Calculated properties

Q: What does HSE06 give for wurtzite BeS (temperature: 300)?
A: The phonon thermal conductivity along c at 300 K from Boltzmann transport calculations with the HSE06 hybrid functional is 128.86 W/m-K.

Q: What does HSE06 give for tetragonal CuHg₂BS₄ (space group I4̄) (temperature: 300)?
A: The phonon thermal conductivity along c at 300 K from Boltzmann transport calculations with the HSE06 hybrid functional is 0.89 W/m-K.

Q: What does HSE06 give for schiavinatoite (NbBO₄) (temperature: 300)?
A: The phonon thermal conductivity along c at 300 K from Boltzmann transport calculations with the HSE06 hybrid functional is 49.69 W/m-K.

Task: estimate the HSE06 result for ZnGa2SnN4 (space group P-42m) (temperature: 300, grain: 20).
Answer: phonon thermal conductivity along c at 300 K from Boltzmann transport calculations with the HSE06 hybrid functional 76.73 W/m-K

Task: estimate the HSE06 result for monticellite (CaMgSiO4) (space group Pnma) (temperature: 300).
Answer: phonon thermal conductivity along c at 300 K from Boltzmann transport calculations with the HSE06 hybrid functional 6.72 W/m-K
Experiment gives CaMgSiO4 (Pnma) a thermal conductivity of 3.31 W/(m K) (polycrystal, 98.3% dense, 308 K, steady state on a machined disk).

Q: What does HSE06+D3 give for rhombohedral YBiSe₃ (space group R3m) (temperature: 300)?
A: The phonon thermal conductivity along c at 300 K from Boltzmann transport calculations with the HSE06 hybrid functional is 1.68 W/m-K.

Q: What does HSE06 give for orthorhombic La₂SnO₅ (space group Pnma) (temperature: 300)?
A: The phonon thermal conductivity along c at 300 K from Boltzmann transport calculations with the HSE06 hybrid functional is 3.58 W/m-K and the increase in lattice thermal conductivity on isotopic purification at 300 K (HSE06) is 0.29 %.